Calculated properties

Be2Zn5Se2Te5 (space group #160) / PBEsol / hole mass (harmonic mean over directions) 0.267 m_e
SmCoGa5 (space group #123) / r2SCAN / shear modulus 61.4 GPa / Young's modulus 151 GPa / Poisson ratio 0.23 / density 7.62 g/cm³ / hydrostatic bulk modulus 93.9 GPa / universal anisotropy index 0.06
RbBiHgTe3 (space group #63) / r2SCAN+rVV10 / volume 35 Å³/atom
Fe3InSnS2 (space group #166) / r2SCAN / colour CIELAB (L*) 71 / colour CIELAB (a*) 3 / colour CIELAB (b*) 2 / colour CIELAB (C*) 3
AuSb2H4F16 (space group #2) / r2SCAN+rVV10 / field gradient Vzz (Sb) -7.42 ×10²¹ V/m² / field gradient's asymmetry (Sb) 0.72 / quadrupole coupling size (Sb) 97.4 MHz / highest NQR line (Sb) 27.0 MHz
B2 VRu (space group Pm-3m), at 16 GPa / MS-PBEl / volume 13 Å³/atom [experiment: VRu (Pm-3m) at ambient pressure: volume 13.50 Å³/atom (diffraction)]
AgInW2O8 (space group #15), for T = 300 K / r2SCAN / frequency below which heat is carried in 100 nm grains (50%) 61 cm-1 / frequency below which heat is carried in 100 nm grains (90%) 303 cm-1
RbK2AlSb2 (space group #72) / r2SCAN+rVV10 shifted to the HSE06 gap / calculated onset above band gap 0.32 eV / onset of direct absorption at 10 per μm 1.96 eV / direct absorption at 589 nm 14 per μm / efficiency of an ideal solar cell 0.5 μm thick by direct absorption 23.3 %
ScGeO (space group #129) / r2SCAN / colour CIELAB (L*) 81 / colour CIELAB (a*) -1 / colour CIELAB (b*) -1 / colour CIELAB (C*) 1
YVN2 (space group #194) / r2SCAN / field gradient Vzz (Y) -5.90 ×10²¹ V/m² / field gradient's asymmetry (Y) 0.02 / field gradient Vzz (V) 2.19 ×10²¹ V/m² / field gradient's asymmetry (V) 0.94 / quadrupole coupling size (V) 2.75 MHz / highest NQR line (V) 0.534 MHz
Ti2AlC MAX phase / r2SCAN / highest mode slope 4.1 cm-1/GPa / highest mode Gruneisen parameter 0.93 / least Gruneisen parameter of modes from 50 cm-1 0.81 / bulk modulus 146 GPa [experiment: bulk modulus 144 GPa (polycrystal, ultrasonic speeds of sound)]
La3GaSn2 (space group #62) / r2SCAN / states at the Fermi level per eV per atom of its element (La 5d) 0.69 / states at the Fermi level per eV per atom of its element (La 4f) 0.049 / states at the Fermi level per eV per atom of its element (Ga 4s) 0.054 / states at the Fermi level per eV per atom of its element (Ga 4p) 0.17 / states at the Fermi level per eV per atom of its element (Sn 5s) 0.011 / states at the Fermi level per eV per atom of its element (Sn 5p) 0.16
BaAg2(CO3)2 (space group #147) / r2SCAN+rVV10 shifted to the HSE06 gap / refractive index at long wavelengths 1.73 / electronic permittivity 3.00 / refractive index at 589 nm 1.76 / birefringence at long wavelengths 0.126 / birefringence at 589 nm 0.135 / Abbe number 45
YPd6Cd5 (001) (space group #10) / r2SCAN (remark: on (001), with the saddle 0.04 eV below the gas) / barrier to splitting gaseous H2S in r2SCAN 0.00 eV
MnPd9Bi2 (space group #123) / r2SCAN / quadrupole coupling size (Bi) 34.1 MHz / highest NQR line (Bi) 5.69 MHz
TiSi2O6 (space group #15) / HSE06 / static dielectric constant 8